Simulation summary

| formula | space group | case | observed | functional | result |
|---|---|---|---|---|---|
| Bi2O2S | C2/c | - | - | r²SCAN | electron effective mass 0.54 m_e |
| YRhIr2B2 | Cmmm | - | - | r²SCAN | elastic constant (C11) 470 GPa; elastic constant (C12) 123 GPa; elastic constant (C13) 196 GPa; elastic constant (C22) 440 GPa; elastic constant (C23) 189 GPa; elastic constant (C33) 325 GPa |
| Zr2PtAuAl2 | P-6m2 | - | - | r²SCAN | resistivity times mean free path along worst axis 22.6 ×10⁻¹⁶ Ω m²; spin polarisation of current -19 % |
| La9InTe14 | P1 | - | - | r2SCAN+rVV10 | shear modulus 18 GPa; Young's modulus 48 GPa |
| Mn3Cu2Zn3 | Immm | - | - | PBEsol+DMFT | largest lasting moment of a d shell in the paramagnet 3.364 μB; largest instantaneous moment of a d shell 3.527 μB |
| NaInO2 | R-3m | - | band gap = 3.9 eV (rhombohedral delafossite, powder, diffuse reflectance spectroscopy) | HSE06 | computed band gap 3.55 eV |
| SnGe2 | I-4m2 | (100) surface, 4.2 Å thick hydrogen-passivated film | - | r²SCAN | surface ionization energy 4.93 eV |
| Ni2AlSi | P4/mmm | - | - | r²SCAN | field gradient Vzz (Ni) -0.80 ×10²¹ V/m²; field gradient's asymmetry (Ni) 0.00; quadrupole coupling size (Ni) 3.12 MHz; highest NQR line (Ni) 1.56 MHz; field gradient Vzz (Al) 0.27 ×10²¹ V/m²; field gradient's asymmetry (Al) 0.00 |
| C24H22Na2O12P4 | P-1 | (110) surface, terminated by H (out of H3C2PO) over 2 O, HO, a half layer of H, a half layer of H, HC, P, H2C2PO (out of H3C2PO) and C, from the bulk band edges | - | HSE06 | surface electron affinity 3.64 eV |
| RhPt3 | Pm-3m | - | - | SevenNet-l3i5 (machine-learned potential) | volume 15.4 Å³/atom |
| KGaP2S7 | C2 | - | - | r2SCAN shifted to the HSE06 gap | refractive index at 589 nm (nearly perpendicular to the ab plane) 2.24; refractive index at 589 nm (along b) 2.38; refractive index at 589 nm (at 3° from a) 2.42 |
| Sr3(BO3)2 | R-3c | - | - | r²SCAN | electron Frohlich coupling 2.75; electron polaron binding 148 meV; electron polaron mass 0.86 m_e; hole Frohlich coupling 7.18; mean longitudinal polar phonon 51 meV |
| IrInP6 | Pn-3 | - | - | r²SCAN | shear modulus 77 GPa; Young's modulus 191 GPa |
| Sb2O2(CO3) | Cm | - | - | r2SCAN+rVV10 | mean Bader charge (Sb) 2.02 e; mean Bader charge (C) 2.36 e; mean Bader charge (O) -1.28 e |
| Ti5NiSn2 | Pm | - | - | r²SCAN | mean Bader basin volume (Ti) 13.4 Å³; mean Bader basin volume (Ni) 17.5 Å³; mean Bader basin volume (Sn) 26.5 Å³ |
| HfRh3Ga2 | P-3m1 | - | - | r²SCAN | states at the Fermi level 0.73 per eV per atom |
| GaAlPSb | Pmc21 | on the lattice of GaAlAsSb | - | r²SCAN | shear modulus (Hill average) 39.02 GPa; Young's modulus (Hill average) 93.62 GPa; Poisson's ratio (Hill average) 0.200; longitudinal speed of sound in a polycrystal 5.101 km/s; transverse speed of sound in a polycrystal 3.126 km/s |
| UNCl | P4/nmm | temperature: 600 K | - | r²SCAN | cubic forces at classical thermal displacements percent of harmonic 16; four phonon percent of heat carrying phonons scattering 11; tunnelling percent of conductivity 5 |
| rhombohedral CdCN2(01-12)/tetragonal Sr3Ti2O7(001) | - | - | - | r2SCAN+rVV10 with HSE06 band edges | valence offset (film less substrate) 0.57 eV; conduction offset (film less substrate) 0.72 eV |
| BaTa2O3(AsO4)2 | R-3m | holes | - | r2SCAN + spin-orbit coupling | Seebeck coefficient at 600 K (doping 1e+18 per cm³) 794 μV/K; Seebeck coefficient at 600 K (doping 1e+19 per cm³) 595 μV/K; Seebeck coefficient at 600 K (doping 1e+20 per cm³) 397 μV/K; Seebeck coefficient at 600 K (doping 1e+21 per cm³) 198 μV/K |
| SrAgGe2O6 | C2/c | - | - | r2SCAN shifted to the HSE06 gap | refractive index at 589 nm (at 14° from c) 2.22; refractive index at 589 nm (at 34° from a) 2.67; refractive index at 589 nm (along b) 3.11 |
| KAuS5 | Ibam | P_S, Wyckoff position 16k (0.21, 0.18, 0.11), at the defect's most favourable chemical potential limit | - | r2SCAN with HSE06 band edges | formation energy with Fermi level in mid gap 2.30 eV |
| LiCrSe2 | P-3m1 | - | a = 3.654, c = 6.289 Å (300 K, neutron powder diffraction) | HSE06 | lattice constant a 3.682 Å; lattice constant c 6.255 Å; density 4.905 g/cm³; mean distance to the nearest neighbour 2.595 Å; shortest distance between two atoms 2.548 Å |
| orthorhombic NiSb2(010)/tetragonal Fe2B(001) stack | - | - | - | r2SCAN+rVV10 | work of separation 2.18 J/m²; shortest distance across 2.02 Å; contact potential -0.49 eV |